Q: What does DFT-r2SCAN give for Ti$_5$Ta$_2$Si$_2$N$_{10}$ (P-3m1) (no spin)?
A: The V/N is 10 Å³/atom.

Task: estimate the PET-OMat-S (machine-learned potential) result for CuGaO2 (Pna21) (-0.8% uniaxial strain along [001]).
Answer: V/N 12 Å³/atom
Experiment gives unstrained CuGaO2 (Pna21) a volume of 11.90 Å³/atom (293 K, diffraction).